Computed values

spinel WNa2O4 by r2SCANh, of the electrons alone, at long wavelengths → birefringence magnitude 0.000, optical refractive index 1.638; vs expt.: refractive index = 1.679 (powder, at 589 nm, grain immersion)
Zn8N8H16ClF7 (space group P1) by r2SCAN, of the electrons alone, at long wavelengths → birefringence magnitude 0.037, optical refractive index 1.525
TaHfLaO6 (space group P312) by r2SCAN, of the electrons alone, at long wavelengths → birefringence magnitude 0.156, optical refractive index 2.029